crystal & symmetry & observed & method & remark & mean atomic volume [Å³/atom] \\
\hline
Sr16Ge15NbO48 & Fm-3m & - & r2SCANh & - & 11.1 \\
RbSrRhF$_{6}$ & P312 & - & DFT-PBEsol & - & 17.0 \\
NaGaO2 & Pna21 & volume 13.12 Å³/atom (diffraction) & DFT (r2SCAN) & - & 13.1 \\
Cs$_{4}$Mg$_{2}$Cd$_{2}$Sb$_{3}$As & Fmm2 & - & DFT-PBEsol & - & 34.1 \\
DyAlCO & P6$_{3}$mc & - & DFT (r2SCAN) & - & 13.4 \\
UNiSb$_{2}$ & P4/nmm & - & DFT (r2SCAN) & not the ground state; doubtful & 22.4 \\
Ti$_{2}$Ta$_{3}$Mo$_{4}$ & P-3m1 & - & DFT (r2SCAN) & - & 16.5 \\
Mg$_{3}$Se$_{2}$Te & Cm & - & SevenNet-0 (machine-learned potential) & - & 29.2 \\